formula; symmetry; case; experiment; method; remark; result
TiFe₄Al₈; I4/mmm; at 5 GPa; -; DFT-r2SCAN; doubtful; net spin moment 0.43 μ_B/atom
In(101)–ML α-In₂Se₃ (tetrahedral In down) interface; -; -; -; r2SCAN+rVV10 with HSE06 band edges; this method failed a lab check: a barrier's change between two contacts, against spectra; "n-type barrier height 0.18 eV; p-type barrier height 1.358 eV"
InAlPAs; R3m; -0.5% biaxial strain in the (0001) plane; -; PET-MAD-S 1.6 (machine-learned potential); -; V/N 24.1 Å³/atom
NiPt₆Zn₅; Immm; -; -; DFT-r2SCAN; -; "Ni 3d partial density of states at the Fermi level per eV per Ni atom 1.19; Pt 5d partial density of states at the Fermi level per eV per Pt atom 0.25; Zn 3d partial density of states at the Fermi level per eV per Zn atom 0.009"
Ni(001)–β-silicon nitride-type Si₃N₄(0001) interface; -; -; -; r2SCAN+rVV10; this method failed its lab check; "separation work 2.77 J/m^2; work of adhesion (limited to the metal's work of cohesion) 2.77 J/m^2; θ_c 93 deg"
MnBr₂; P4/nbm; -; -; DFT (LDA); -; electron effective mass 0.88 m_e
TiS; P6₃/mmc; -3.6% uniaxial strain along [1-100]; unstrained TiS (P63/mmc): volume 15.18 Å³/atom (diffraction); DFT-r2SCAN; -; V/N 14.6 Å³/atom
Ag₂TiV₂Te₆; C2/m; -; -; r2SCAN+rVV10; -; "μ_0M_s 0.18 T; Fermi-level spin polarization 62 %"